First-principles data

compound	space group	case	method	cell volume per atom [Å3/atom]	experiment
CuAuF4	No. 12	-	vdW-DF2	15.0	-
Zn4InGaO7	No. 194	under biaxial strain of -3.6% in the (11-20) plane	SevenNet-0 (machine-learned potential)	11.9	-
BeCdZn2S4	No. 160	under biaxial strain of -3% in the (0001) plane	DFT-PBEsol	18.4	-
P2S2Te	No. 139	-	DFT-PBEsol	18.6	-
PtPdSe2S2	C2/m	-	rev-vdW-DF2	21.2	-
V2Nb4C3	No. 164	-	PET-OMAD-S (machine-learned potential)	12.8	-
BaCoF4	No. 36	-	r2SCAN+rVV10	14.5	volume = 15.02 Å³/atom (diffraction)
InAl2P3	No. 156	at 2 GPa	PET-OMAD-S (machine-learned potential)	21.5	-
MnPt4Cu3	No. 139	-	DFT-r2SCAN	13.8	-
MoO2	No. 160	-	r2SCAN+U+rVV10	11.2	MoO2 (P21/c): volume = 10.83 Å³/atom (diffraction)
Ca4Ta2O9	No. 60	-	DFT-r2SCAN	13.5	-
ZnAlAsSe	No. 160	under biaxial strain of -1.5% in the (0001) plane	PET-OMAD-S (machine-learned potential)	22.1	-
Sn	P63/mmc	-	optB88-vdW	37.5	Sn (I41/amd): volume = 27.05 Å³/atom (diffraction)
Cs3AgTe	No. 176	uniaxial strain ∥ [0001]: -0.5%	SevenNet-0 (machine-learned potential)	50.3	-
InCu4Sn	No. 216	-	PET-OMat-S (machine-learned potential)	15.5	-
NaBaVF6	No. 149	under biaxial strain of -1% in the (0001) plane	DFT-HSE06	16.4	-
Sn2CuIn	No. 123	-	BLYP	26.1	-
Rb3K2AgSb2	No. 166	-	DFT-PBEsol	38.1	-
ScAlCO	P63mc	-	DFT-r2SCAN	11.6	ScAlCO (R-3m): volume = 11.55 Å³/atom (293 K, diffraction)
BaRh3As2	No. 12	-	DFT-r2SCAN	19.9	-
Ca5Cu3	P4/mmm	-	DFT-r2SCAN	26.8	-
Ca4BiSb3Se8F4	No. 107	-	rev-vdW-DF2	23.0	-
Au3SiP7	No. 11	-	DFT-r2SCAN	18.2	-
Ag2ZnSnS4	I-4	at 8 GPa	DFT-PBEsol	20.2	-